Comparing methods with experiment: bulk modulus

gamma-Co2SiO4
- calculated, r²SCAN+U: 212 GPa
- measured: 210 GPa (γ (spinel), 298 K, fitted together with K' = 3.1)
- measured: 219 GPa (γ (spinel), 298 K, K' fixed at 4.0)
- measured: 203 GPa (γ, spinel, isothermal, K' fitted simultaneously, hydrostatic compression X-ray diffraction)
- measured: 206 GPa (γ, spinel, powder, isothermal, assumed K' = 4.0, hydrostatic X-ray compression)

perovskite EuNiO3 (Pnma)
- calculated, PBE: 166 GPa
- measured: 195 GPa (distorted perovskite, refined as orthorhombic Pbnm, 8 K, synchrotron powder XRD)

NaCl-type KI
- calculated, r²SCAN: 12.41 GPa
- calculated, PBE0: 11 GPa
- calculated, PBEsol: 12.23 GPa
- calculated, revPBE: 8.23 GPa
- calculated, PBE: 10.65 GPa
- measured: 12.3 GPa (single crystal, 298 K, from single-crystal elastic constants)
- measured: 11.7 GPa

YbRh2Si2 (I4/mmm)
- calculated, r²SCAN: 147 GPa
- measured: 189 GPa (300 K)

rock-salt LiCl (Fm-3m)
- calculated, LDA: 41.03 GPa
- calculated, PBE0: 33.8 GPa
- calculated, HSE06: 33.7 GPa
- calculated, r²SCAN: 35 GPa
- calculated, r²SCAN, Reuss's bound at 300 K: 28.9 GPa
- measured: 31.8 GPa (adiabatic)

CePt3B (P4mm)
- calculated, r²SCAN: 177 GPa
- calculated, PBE: 174 GPa
- measured: 155 GPa (synchrotron powder XRD in a diamond anvil cell with He)

sarcopside-type Co3(PO4)2 (P21/c)
- calculated, r²SCAN+U: 104 GPa
- measured: 75 GPa (farringtonite-type monoclinic, 300 K, high-pressure powder XRD)

cubic HgTe (F-43m)
- calculated, r²SCAN: 40.01 GPa
- calculated, PBE0: 41.3 GPa
- calculated, LDA: 47.09 GPa
- calculated, PBE: 34.34 GPa
- calculated, PBEsol: 42.05 GPa
- measured: 43.7 GPa (single crystal, 290 K, from measured single-crystal stiffnesses)
- measured: 42.3 GPa (zincblende)
- measured: 43 GPa (zincblende)